r²SCAN run on HfBa₂OF₆ (Cmcm) finished: density = 6.35 g/cm³, energy above competing phases = 274 meV/atom, cohesive energy = 5.73 eV/atom
r²SCAN run on NaSeO₂F (Cc) finished: electronic permittivity = 2.65, lowest optical vibration at Γ = 73 cm⁻¹, highest vibration at Γ, with the longitudinal shift = 933 cm⁻¹, mean frequency of the polar vibrations = 146 cm⁻¹
r²SCAN run on MgNa₂Si₅O₁₂ (C2) finished: volume = 10 Å³ per atom; vs expt.: MgNa2Si5O12 (P2/c): volume = 10.20 Å³/atom (diffraction)
r²SCAN run on Ru2FeSn (Fm-3m) finished: density = 10.58 g/cm³, energy above competing phases = -41 meV/atom, cohesive energy = 5.23 eV/atom, states at Fermi level = 0.47 per eV per atom
r²SCAN run on magnesium nickel silicide MgNiSi (P4/nmm) finished: volume = 15 Å³ per atom
r²SCAN run on RuPtSiS₃ (P2₁) finished: volume = 16 Å³ per atom
GLLB-SC run on O3-sodium cobalt oxide finished: computed smallest direct gap = 2.599 eV
r²SCAN run on intermetallic SrTl₃ (I4/mmm) finished: magnetic moment = 0.0 μB per atom